| Compound | Symmetry | Case | Theory | Remark | Result | observed |
|---|---|---|---|---|---|---|
| LuCo | No. 166 | - | r²SCAN | - | ρ 10.31 g/cm³; average nearest-neighbor distance ⟨d_NN⟩ 2.750 Å; a-axis lattice constant 3.323 Å; c-axis length 11.82 Å; shortest Co nearest-neighbor distance 2.750 Å | - |
| CaPdSb | No. 187 | - | r²SCAN | - | average volume of calcium atoms by Bader partitioning 13.9 Å3; average volume of palladium atoms by Bader partitioning 25.6 Å3; average volume of antimony atoms by Bader partitioning 30.7 Å3 | - |
| amorphous 47.7In2O3–32.8SiO2–8.6Ga2O3–10.9WO3 (mol%) | - | - | r²SCAN+rVV10 | a learned potential made the glass | specific heat capacity in the harmonic approximation at 100 K 0.175 kJ/(kg K); specific heat capacity in the harmonic approximation at 150 K 0.255 kJ/(kg K); specific heat capacity in the harmonic approximation at 200 K 0.317 kJ/(kg K); specific heat capacity in the harmonic approximation at 250 K 0.364 kJ/(kg K); specific heat capacity in the harmonic approximation at room temperature 0.401 kJ/(kg K); specific heat capacity in the harmonic approximation at 400 K 0.449 kJ/(kg K) | - |
| VNi4Cu3 | I4/mmm | - | r²SCAN | - | mean Bader charge on vanadium atoms 1.15 e; mean Bader charge on nickel atoms -0.24 e; mean Bader charge on copper atoms -0.07 e | - |
| PtCu3 | No. 25 | - | PET-OMat-S (machine-learned potential) | - | atomic volume 13.0 Å³ per atom | - |
| Rh3PdPt4 | I4/mmm | - | r²SCAN | - | N(E_F) with SOC 1.42 per eV per atom | - |
| powellite (CaMoO4) | - | - | r²SCAN | - | optical dielectric constant 3.75; ε_0 − ε_∞ 7.12; refractive index n 1.94; optical birefringence 0.003; normal-incidence reflectivity from ε_∞ 0.102; α_el 8.87 Å³ per formula unit | refractive index 1.974 (powellite, tetragonal, at 589 nm), size of the birefringence 0.011 (powellite, at 589 nm) |
| Na2Si3O7 | No. 15 | - | r²SCAN | - | energy above the convex hull 62 meV/atom; E_coh 5.74 eV/atom; ρ 3.31 g/cm³ | - |
| MgAl2S4 | No. 227 | temperature: 300 | r²SCAN | - | max. principal κ_L (300 K, BTE, r2SCAN) 10.58 W/m-K; isotropic average of the lattice thermal conductivity tensor at room temperature without isotopic disorder (phonon Boltzmann equation, r2SCAN meta-GGA) 10.67 W/m-K; proportion of heat-carrying phonon scattering due to four-phonon interactions in an r2SCAN BTE calculation at room temperature 4.5 %; phonon mean free path at 50% cumulative lattice thermal conductivity at room temperature (BTE, r2SCAN) 70.6 nm; lattice thermal conductivity along the a axis at room temperature from the Boltzmann transport equation with r2SCAN 10.58 W/m-K; κ_lat,b (300 K, BTE, r2SCAN) 10.58 W/m-K | - |
| LaOs2B2 | Fddd | - | r²SCAN | - | K_0 198 GPa | - |
| Ge2O(BO3)2 | Cm | pH: 7 | a Pourbaix diagram (r²SCAN, with tabulated energies of ions and oxides) | - | aqueous decomposition free energy ΔG_pbx at 1.23 V and pH 7 0.17 eV/atom; mole fraction of constituent elements other than O and H leached or evolved as gas at 1.23 V, pH 7 100 %; Pilling–Bedworth ratio for the O-containing solids formed at pH 7 and 1.23 V 0.0 | - |
| AgCuGa2O4 | No. 187 | (11-20)-oriented surface, outermost layer AgCuGa2O4, subsurface AgCuGa2O4 | r²SCAN | - | surface energy σ 1.14 J/m² | - |
| cubic CdS | No. 216 | - | r²SCAN | - | stiffness matrix element C44 25.76 GPa; Hill-averaged Poisson ratio 0.373; polycrystalline longitudinal elastic wave velocity v_l 4.217 km s⁻¹; shear sound speed (polycrystalline) 1.900 km s⁻¹; Debye temperature from elastic constants 216.9 K | CdS (P63mc): Poisson's ratio 0.38, longitudinal speed of sound 4.47 km/s; CdS (hexagonal, P63mc): Debye temperature 215 K; CdS (hexagonal, point group 6mm, P63mc): transverse speed of sound 1800 m/s (single crystal, shear mode) |
| BaSrMnS3 | No. 62 | - | r²SCAN+rVV10 | - | stiffness matrix element C44 25.8 GPa; stiffness matrix element C55 32.5 GPa; stiffness matrix element C66 29.5 GPa | - |
| Na3YPa2Te6 | No. 12 | - | r²SCAN+rVV10 | - | number of electrons in occupied 4d states per Y atom 1.9; number of electrons in occupied 6d states per Pa atom 2.6; number of electrons in occupied 5f states per Pa atom 1.9; DOS-weighted average of E − E_F over occupied Pa 5f states -0.78 eV; number of electrons in occupied 5s states per Te atom 1.7; DOS-weighted average of E − E_F over occupied Te 5s states -11.71 eV | - |
| Ti2VFe | No. 123 | - | r²SCAN | - | main component V_zz of the EFG tensor at Ti 0.40 ×10²¹ V/m²; asymmetry parameter of the electric field gradient at Ti 0.00; unsigned quadrupole coupling constant (QCC) of Ti 2.38 MHz; highest zero-field quadrupole resonance frequency of the Ti nuclei 0.510 MHz; main component V_zz of the EFG tensor at V 3.93 ×10²¹ V/m²; asymmetry parameter of the electric field gradient at V 0.00 | - |
| bixbyite Y2O3 | - | germanium–aluminum complex (Ge_{Y}–Al_{Y}) | PBE0 | some electrons of Al_Y–Ge_Y(-3) may be the host's own; some electrons of Al_Y–Ge_Y(-5) may be the host's own; Al_Y–Ge_Y(-5) may not be converged | (3-/5-) CTL above the VBM 5.90 eV | - |
| La2Ag2O2TeSe | No. 99 | oxygen vacancy (V_{O}) | r²SCAN with HSE06 band edges | further charges may be stable | unpaired electron count at charge +2 0.00; unpaired electron count at charge +1 1; unpaired electron count at charge 0 0.00 | - |
| MgAgGa4 | No. 10 | - | r²SCAN | - | calculated band gap 0.00 eV | - |
| K2ThSeS2 | No. 12 | niobium atom occupying a thorium lattice site (Nb_{Th}) | DD-RSH-CAM | - | (2+/+) CTL above the VBM 1.03 eV; (2+/+) CTL below the CBM 3.44 eV; (+/0) CTL above the VBM 2.14 eV; (+/0) CTL below the CBM 2.33 eV; (0/-) CTL above the VBM 2.93 eV; (0/-) CTL below the CBM 1.55 eV | - |
| Cd(0001) deposited on SrO-terminated SrTiO3(001) | - | - | r²SCAN+rVV10 | - | interface distance d_int 2.90 Å | - |
| BaRu2Si2 | Fddd | - | r²SCAN | - | stiffness matrix element C44 53.9 GPa; stiffness matrix element C55 64.7 GPa; stiffness matrix element C66 50.6 GPa | - |
| Ba2Ag5Al5 | No. 47 | - | r²SCAN | - | interband imaginary permittivity ε″ at 3 eV 11; interband imaginary permittivity ε″ at 5 eV 5.0 | - |
| Ba8RhAu2In | No. 10 | - | r²SCAN | - | main component V_zz of the EFG tensor at Rh -2.28 ×10²¹ V/m²; main component V_zz of the EFG tensor at In 11.0 ×10²¹ V/m²; asymmetry parameter of the electric field gradient at In 0.88; unsigned quadrupole coupling constant (QCC) of In 205 MHz; highest zero-field quadrupole resonance frequency of the In nuclei 31.9 MHz | - |
| P6/mmm SrAg5(10-10) on I-4 ZnGa2Se4(100) | - | - | r²SCAN+rVV10 with HSE06 band edges | this method failed a lab check: a barrier's change between two metals on one substrate | Φ_Bn 1.02 eV; Φ_Bp 1.41 eV | - |
| Mg(V0.625Al0.375)2O4 | No. 88 | random solid solution | r²SCAN+U | - | mixing energy per atom (ΔE_mix) 11.3 meV/atom; ρ 3.99 g/cm³ | - |
| HfCo2Ir | No. 123 | - | r²SCAN | - | size of the spin moment per cobalt atom with spin-orbit interaction included 1.50 Bohr magnetons | - |
| ordered Cd0.5Zn0.5SnSb2 | No. 82 | - | r²SCAN+rVV10 | - | atomic volume 32.7 Å³ per atom | - |
| TaAuAl2 | No. 123 | - | r²SCAN | - | unsigned quadrupole coupling constant (QCC) of Al 11.3 MHz; highest zero-field quadrupole resonance frequency of the Al nuclei 3.39 MHz | - |
| BaPbTi2O6 | Amm2 | at 5 GPa | HSE06 | - | calculated band gap 3.26 eV | - |
| TiPt4Al3 | No. 139 | - | r²SCAN | - | near-Fermi-level density of states (DOS, window half-width ≈ 0.2 eV) 0.420 states/eV per atom | - |
| Zr4CS | C2/m | - | r²SCAN | - | energy above the convex hull 80 meV/atom; E_coh 6.51 eV/atom; ρ 5.98 g/cm³ | - |